Calculated properties

- Pd4SnB (Cmc21): r2SCAN formation energy -0.33 eV per atom
- aluminum chromium rhodium oxide (AlCr3RhO12) (R-3): r2SCAN+U bulk modulus 39 GPa
- Au5Zn2Al2 intermetallic (C2/m): r2SCAN unscreened plasma energy of free electrons 7.22 eV, least unscreened plasma energy over polarisations 7.06 eV, plasmonic quality −ε1/ε2 at 633 nm 0.87, sunlight absorbed by an opaque piece 21 %, daylight through a 10 nm film 21 %, width of hyperbolic range 0.00 eV
- Ca2AuSn intermetallic (P4/mmm): r2SCAN colour CIELAB (L*) 82, colour CIELAB (a*) 2, colour CIELAB (b*) 11, colour CIELAB (C*) 12
- sodium samarium telluride (NaSmTe2) (R-3m): r2SCAN+rVV10 (remark: 4f levels left out) energy above hull 0.0 meV/atom, density 5.54 g/cm³, formation energy with spin-orbit coupling -1.566 eV/atom
- RbPSe2S (Immm), at 300 K: r2SCAN+rVV10 median free path (heat carriers) 3.5 nm, median speed (heat carriers) 1.5 km/s, median lifetime (heat carriers) 2.6 ps
- thallium calcium neodymium chloride (TlCaNdCl6) (P-31c): r2SCAN+rVV10 volume 32.1 Å³ per atom
- AlZr gate on a-SiO2: r2SCAN with HSE06 band edges (remark: a learned potential made the glass; doubtful) hole barrier 5.44 eV
- calcium iron bismuth oxide (CaFe2BiO6) (R3), spins alternating (0001) planes: MS-B86bl density of states within about 0.2 eV of the Fermi level 0.465 states/eV per atom, spin polarisation near the Fermi level -0.71 %, largest spin moment on one atom 3.387 μB
- CaYRh2 (P4/mmm): r2SCAN states at the Fermi level per eV per atom of its element (Ca 3d) 0.20, states at the Fermi level per eV per atom of its element (Y 4d) 0.35, states at the Fermi level per eV per atom of its element (Rh 4d) 0.23
- hafnium niobium oxide (HfNbO4) (C2/m): r2SCAN volume 13.8 Å³ per atom
- yttrium nickel telluride (Y2Ni2Te) (P-6m2), (11-20) surface plane, 8.0 Å film: PBEsol density of states within about 0.2 eV of the Fermi level 0.808 states/eV per atom
- orthorhombic YAlO3: r2SCAN shifted to the HSE06 gap refractive index at long wavelengths 1.90, electronic permittivity 3.60, refractive index at 589 nm 1.92, birefringence at long wavelengths 0.026, birefringence at 589 nm 0.027, Abbe number 62 [experiment: refractive index = 1.95 (single crystal, at 370 nm, Ce-activated), electronic permittivity = 3.625 (orthorhombic distorted perovskite (Pbnm), single crystal, along b, 300 K, spectroscopic ellipsometry), size of the birefringence = 0.017 (single crystal, at 589 nm)]
- KCaReH9 (Pnma): r2SCAN interband ε2 (0.5 eV) 2.8, interband ε2 (0.75 eV) 6.3, interband ε2 (1 eV) 4.4, interband ε2 (1.25 eV) 2.0, interband ε2 (1.5 eV) 2.3, interband ε2 (2 eV) 4.7
- magnesium manganese bromide (MgMn3Br8) (R-3m): r2SCAN+U+rVV10 hole mass (in the ab plane) 2.0 m_e
- P63/mmc Ti2AlN(0001) on P21/c ZnAs2(010): r2SCAN+rVV10 (remark: this method failed a lab check: work of separation) work of separation 3.47 J/m²
- Tl2Ga2Se3Te (R3m), +2.4% biaxial strain in the (0001) plane: LDA (remark: without LO-TO splitting) highest zone-center phonon frequency 275 cm⁻¹
- wurtzite AlN (P6_3mc), S-Ti pair (S_N–Ti_Al): HSE06 (remark: at or just beyond a band edge in HSE06) transition level above valence band (0/-1) 5.75 eV, transition level below conduction band (0/-1) -0.15 eV
- SrPrMn2O5F (P2_1): r2SCAN (remark: 4f moments left out) net magnetic moment 0.80 μB per atom
- (C10H10N2)(C4O4) (P-1): r2SCAN+rVV10 electron mass (along a) 5.3 m_e
- magnesium silver germanide (Mg4Ag3Ge) (R-3m), (11-20) surface plane, 7.0 Å film: PBEsol (remark: doubtful) density of states within about 0.2 eV of the Fermi level 0.287 states/eV per atom
- Ni3Cu2 intermetallic (R-3m): r2SCAN (remark: metallic, and in good metals electrons carry most of the heat) bulk over shear modulus 2.39, longitudinal sound speed 5.70 km/s, transverse sound speed 2.96 km/s, mean sound speed 3.31 km/s, Debye temperature 445 K, minimum lattice thermal conductivity 1.3 W/(m K)
- LaGeSi(105) (I4_1md): r2SCAN (remark: on the LaSi side of (105), next to La and Si) barrier to splitting gaseous H2 in r2SCAN 0.446 eV, barrier to splitting adsorbed H2 in r2SCAN 0.59 eV, transition-state energy for splitting H2 in r2SCAN 0.45 eV, energy of H2's fragments side by side in r2SCAN -0.11 eV
- Ca2MgCu2 intermetallic (Immm): r2SCAN width of hyperbolic range 0.00 eV, mean interband ε2 from 800 to 2500 nm 31
- Ba2MnAlTe5 (Cmc21): r2SCAN+rVV10 net magnetic moment 0.44 μB per atom
- amorphous germanium-tellurium-sulfur (36 at.% Ge, 28 at.% Te and 36 at.% S): r2SCAN with HSE06's shift (remark: a learned potential made the glass; this method failed a lab check: Tauc gap, between like materials) calculated Tauc gap 0.964 eV
- Y2SiS (P4/mmm), on the lattice of Y2SiSe: HSEsol lowest optical phonon at the zone centre (negative if imaginary) 108.1 cm⁻¹
- lanthanum bismuth oxide (LaBiO4) (C2/c), missing La atom (V_La): r2SCAN with HSE06 band edges (remark: further charges may be stable) transition level above valence band (+3/+1) 1.23 eV, transition level below conduction band (+3/+1) 1.23 eV, transition level above valence band (+1/-1) 1.39 eV, transition level below conduction band (+1/-1) 1.06 eV, transition level above valence band (-1/-3) 2.33 eV, transition level below conduction band (-1/-3) 0.13 eV
- phenacite (Be2SiO4): r2SCAN energy above hull 0.0 meV/atom, cohesive energy 6.39 eV/atom, density 2.97 g/cm³ [experiment: density = 3 g/cm³ (phenacite)]
- 2H-WSe2, Cl-Ta pair (Cl_Se–Ta_W): r2SCAN lowest energy found relative to the nearest pair (charge 0, 4.14 Å apart) 0.28 eV, lowest energy found relative to the nearest pair (charge 0, 4.81 Å apart) 0.50 eV, lowest energy found relative to the nearest pair (charge 0, 5.28 Å apart) 0.29 eV
- LuSbO4 (I4_1/a): r2SCAN lowest optical phonon at the zone centre (negative if imaginary) 67.17 cm⁻¹
- rutile SnO2, F-vacancy pair (F_O–V_Sn): PBE0 (remark: the host may rearrange around F_O–v_Sn(0); F_O–v_Sn can rearrange into a lower defect; the host may rearrange around v_Sn(-1); v_Sn can rearrange into a lower defect) binding energy (positive if they attract) (F_O(+1) + v_Sn(-1) → F_O–v_Sn(0)) 1.86 eV